Simulation summary

When Dy₃Ge₃Ru₂ in Cmcm is calculated with DFT (r2SCAN), the average QTAIM charge of Dy is 1.52 e, the average QTAIM charge of Ru is -0.99 e and the average QTAIM charge of Ge is -0.86 e.
We ran DFT (r2SCAN) on LaNi₂Sb₂ in P4/nmm and found that its density of states at the Fermi level with spin-orbit coupling is 0.43 per eV per atom.
We ran DFT-PBEsol on calcium on the lutetium site in pyrochlore Lu₂O₇Sn₂ (1 in every 8 substituted) and found that its substitutional energy is 3.4 eV.
We ran r2SCAN and HSE06 on C₄CoHgN₄S₄ in I4̄ and found that its optical dielectric constant is 3.56, its ε_ionic is 1.83, its real part of the refractive index is 1.89, its double refraction is 0.218, its electronic zero-frequency reflectivity R(0) is 0.094 and its electronic polarizability is 31.1 Å³ per formula unit.
We ran DFT (r2SCAN) on Cs₂F₁₂ScZn₃ in R3̄m and found that its plasma energy is 1.34 eV, its rms band velocity at the Fermi level is 2.37 ×10⁵ m/s, its product of resistivity and mean free path is 65.6 ×10⁻¹⁶ Ω m², its minimum unscreened plasma frequency is 0.10 eV, its max. plasma freq. is 1.64 eV and its electrical resistivity times electron mean free path (ρ·λ) for transport along the best axis is 43.8 ×10⁻¹⁶ Ω m².
We ran ensemble Monte Carlo (on r2SCAN's valleys corrected by HSE06) on CsCuMgS₂ in Cmme (remark: with imaginary phonons left out) and found that its average electron velocity over the first 50 nm at 100 kV/cm is 0.497 10⁷ cm/s and its electron drift velocity vd at E = 100 kV/cm is 0.52 10⁷ cm/s.
When a defect pair of silicon on the indium site and sulfur on the phosphorus site in zinc-blende InP is calculated with DFT (r2SCAN) (remark: at or just beyond a band edge in HSE06), the trap level Et − Ev (+/0) is 1.14 eV.
When AuFeRh in P4/nmm is calculated with DFT-PBEsol, the V/N is 14 A^3/atom.
When F on S's site in HfP2S6 in Fdd2 (site 16b at 0.01 0.27 0.33) is calculated with r2SCAN+rVV10 with HSE06 band edges, the trap level Et − Ev (0/-) is 1.35 eV and the trap depth Ec − Et (0/-) is 1.89 eV.
We ran HISS on manganese on the zinc site (12-fold site) in NTi₃Zn₃ in Fd3̄m (1 in every 12 substituted) and found that its mean density of states in a window of roughly ±0.4 eV centred on EF is 0.286 states/eV per atom, its spin polarisation near the Fermi level is 10.07 %, its total magnetization of the cell is 6.348 Bohr magnetons and its largest local spin magnetic moment μ_spin is 4.144 Bohr magnetons.
When GaMgZn₁₁ in C2/m is calculated with DFT (r2SCAN), the shear modulus G is 26.3 GPa, the Young's modulus is 71.3 GPa, the ν is 0.35, the mass per unit volume is 6.82 g/cm3, the modulus of hydrostatic compression is 79.9 GPa and the universal anisotropy index A^U is 0.32.
When Ra2NCl in R-3m is calculated with r2SCAN+rVV10, the elastic constant C11 is 62.6 GPa, the elastic constant C12 is 27.0 GPa, the elastic constant C13 is 31.0 GPa, the elastic constant C33 is 80.2 GPa, the elastic constant C44 is 22.7 GPa and the elastic constant C14 is 9.4 GPa.
When Cs3LiMg2Cl8 in P-3m1 is calculated with r2SCAN+rVV10 shifted to the HSE06 gap, the n⊥c (λ = 589 nm) is 1.63 and the refractive index n in the crystallographic c direction at λ = 589 nm is 1.65.
We ran r2SCAN+rVV10 on C₁₂H₁₂GdNaO₁₂ in C222₁ and found that its electron mass parallel to the c-axis is 1.8 m_e and its electron effective mass along a is 3.3 m_e.
When Ba₂Mg₆Zn₃ in P6̄2m is calculated with DFT (r2SCAN), the enthalpy of formation is -0.1 eV/atom.
We ran DFT (r2SCAN) on Y6SbS4 in Cmcm and found that its reflectivity at 450 nm is 29 %, its reflectivity at 550 nm is 45 %, its reflectivity at 633 nm is 51 % and its reflectivity at 650 nm is 53 %.
When Au₂Br₈KPu in P1̄ is calculated with r2SCAN+rVV10, the K 3p orbital occupancy per atom is 6.0, the band center ε_3p − E_VBM of occupied K states is -12.38 eV, the Au 5d orbital occupancy per atom is 9.6, the band center ε_5d − E_VBM of occupied Au states is -2.61 eV, the Pu 6d orbital occupancy per atom is 2.3 and the Pu 5f orbital occupancy per atom is 5.0.
When ordered SnSe₀.₂₅S₀.₇₅ in Pm (ε_biax = -2.4% in the (010) plane) is calculated with DFT (r2SCAN), the V/N is 25 A^3/atom.
When Hg₂S₃Sn₂Te in P4mm is calculated with hybrid DFT (HSE06), the calculated E_gap is 0.0 eV.
We ran DFT (r2SCAN) on the (110) surface of Cs2Sn2W3O12 in P213 and found that its γ_surf is 0.3 J/m².
We ran hybrid DFT (HSE06) on (NH4)2Be2NiF8·6H2O in P21/c and found that its calculated min. direct gap is 6.65 eV.
Measurements on Bi7F11O5 (C2) find a volume of 14.85 Å³/atom (293 K, diffraction). We ran DFT-PBEsol on Bi₇F₁₁O₅ in C2 and found that its V/N is 15 A^3/atom.
We ran DFT (r2SCAN) on H₆PtSr₂ in Cmce and found that its enthalpy of formation is -0.7 eV/atom.
When n-type conduction in BeCdP₄Sn₂ in I4̄ is calculated with HSE06+SOC, the thermopower at 900 K for a doping level of 1e+18 cm⁻³ is -603 μV/K, the thermopower at 900 K for a doping level of 1e+19 cm⁻³ is -407 μV/K, the thermopower at 900 K for a doping level of 1e+20 cm⁻³ is -231 μV/K and the thermopower at 900 K for a doping level of 1e+21 cm⁻³ is -131 μV/K.
We ran r2SCAN+U on Al₈FeMg₃O₃₆Si₁₀ in C2 and found that its B/G ratio is 2.55, its longitudinal wave speed cL is 8.91 km s⁻¹, its vt is 4.52 km s⁻¹, its average sound velocity is 5.07 km s⁻¹, its Debye temperature is 634 K and its glass limit of κ_lat is 1.8 W m-1 K-1.
We ran DFT (r2SCAN) on Ge₆Rh₇Ti₄ in Im3̄m and found that its unscreened Drude plasma energy is 1.88 eV, its energy of the lowest plasmon mode is 19.79 eV, its solar absorptance of an opaque sample is 44 %, its VLT (10 nm film) is 17 % and its average interband ε₂ between 800 and 2500 nm is 29.
When SrCaZnP2 in Cmc21 is calculated with r2SCAN shifted to the HSE06 gap, the a-axis refractive index at 589 nm is 3.43, the refractive index nb at 589 nm is 3.43 and the refractive index n in the crystallographic c direction at λ = 589 nm is 3.40.
When C₄V₃W in Amm2 is calculated with DFT-PBEsol, the V/N is 12 A^3/atom.
When CoGaRuTi in F4̄3m is calculated with DFT (r2SCAN), the elastic constant C11 is 372 GPa, the elastic constant C12 is 146 GPa and the elastic constant C44 is 124 GPa.
When P-31c Ti6O(10-10) on I4/m Ti5Se4(100) is calculated with r2SCAN+rVV10, the interface separation energy is 2.16 J/m², the closest atomic contact across the interface is 2.12 angstrom and the contact potential across the interface is -0.16 eV.
When CuInSe₂(101) on a CdSiAs₂(101) substrate is calculated with r2SCAN+rVV10 with HSE06 band edges (remark: this method missed its lab check), the valence-band edge of CuInSe₂ above that of CdSiAs₂ is -0.43 eV and the conduction-band edge of CuInSe₂ above that of CdSiAs₂ is -1.14 eV.
In experiments on unstrained Sr2Pd2Al (Fdd2), the volume is 24.52 Å³/atom (293 K, diffraction). We ran PET-OMat-S (machine-learned potential) on Sr2Pd2Al in Fdd2 (+2% biaxial strain in the (001) plane) and found that its V/N is 26 A^3/atom.